DFT results

## HfPd6Zn (P4/mmm)
SevenNet-0 (machine-learned potential) results
lowest optical phonon at the zone centre (negative if imaginary): 76.84 cm⁻¹

## A-site-ordered perovskite LaCu3Fe4O12
r2SCAN+U results
gap slope with pressure: -4.1 meV/GPa
computed gap slope with log volume: 0.85 eV
computed least direct gap slope with log volume: 1.03 eV
log moment slope with log volume: 0.12
hydrostatic bulk modulus: 206 GPa
measured: bulk modulus = 133 GPa (volume against hydrostatic pressure)

## In1 Pd2 Sr2 (C2/c), at 300 K
DFT-r2SCAN results
frequency below which heat is carried (50%): 43 cm-1
frequency below which heat is carried (90%): 97 cm-1

## K2 O2 Sn1 (P212121), hole transport
HSE06+SOC results
Seebeck coefficient at 300 K (doping 1e+18 per cm³): 567 μV/K
Seebeck coefficient at 300 K (doping 1e+19 per cm³): 370 μV/K
Seebeck coefficient at 300 K (doping 1e+20 per cm³): 184 μV/K
Seebeck coefficient at 300 K (doping 1e+21 per cm³): 55 μV/K

## Ca3Cu8Ga (R3m)
DFT-r2SCAN results
reflectance (450 nm): 54 %
reflectance (550 nm): 58 %
reflectance (633 nm): 65 %
reflectance (650 nm): 65 %

## Ti2FeAs (P21/m)
DFT-r2SCAN results
remark: metallic, and in good metals electrons carry most of the heat
bulk over shear modulus: 2.82
longitudinal sound speed: 5.55 km/s
transverse sound speed: 2.72 km/s
mean sound speed: 3.06 km/s
Debye temperature: 368 K
minimum lattice thermal conductivity: 1.0 W/(m K)

## Bi2 Pd1 (Fm-3m), Pd_Bi⁰ center, 24-atom cell
DFT (LDA) results
density of states within about 0.4 eV of the Fermi level: 0.461 states/eV per atom

## Bi2 Li8 O10 Pd1 (C2/m)
DFT-r2SCAN results
mean Bader basin volume (Li): 3.1 Å³
mean Bader basin volume (Bi): 12.3 Å³
mean Bader basin volume (Pd): 20.2 Å³
mean Bader basin volume (O): 14.7 Å³

## HfPt2 (I4/mmm)
WC results
computed band gap: 0.00 eV

## AgMg3Se4 (Pm-3m)
DFT-r2SCAN results
reflectance (450 nm): 13 %
reflectance (550 nm): 7 %
reflectance (633 nm): 12 %
reflectance (650 nm): 12 %

## K2 Rb2 Sb2 Zn1 (R-3m)
r2SCAN+rVV10 results
shear modulus: 6.3 GPa
Young's modulus: 16.3 GPa
Poisson ratio: 0.30
density: 3.02 g/cm³
hydrostatic bulk modulus: 13.5 GPa
universal anisotropy index: 1.9

## B1 C1 Sc1 (P63/mmc)
DFT-r2SCAN results
interband ε2 (3 eV): 13
interband ε2 (5 eV): 5.0

## Bi1 Cl6 Er1 (C2)
r2SCAN+rVV10 results
field gradient Vzz (Bi): 3.80 ×10²¹ V/m²
field gradient's asymmetry (Bi): 0.42
quadrupole coupling size (Bi): 38.7 MHz
highest NQR line (Bi): 6.37 MHz

## Al2 Ga1 O6 Sc1 (R3)
DFT-r2SCAN results
shear modulus: 112 GPa
Young's modulus: 287 GPa

## Co1 Ga6 Y1 (P4/mmm)
DFT-r2SCAN results
colour CIELAB (L*): 81
colour CIELAB (a*): 0.00
colour CIELAB (b*): 2
colour CIELAB (C*): 2

## F4 Xe1 (P21/c)
r2SCAN+rVV10 results
mean Bader basin volume (Xe): 18.8 Å³
mean Bader basin volume (F): 14.9 Å³